crystal & symmetry & case & functional & volume per atom [A^3/atom] & experimental value \\
\hline
LiO & P-62m & at 3 GPa & DFT (PBEsol) & 7.8 & LiO (P63/mmc) at ambient pressure: volume = 8.37 Å³/atom (diffraction) \\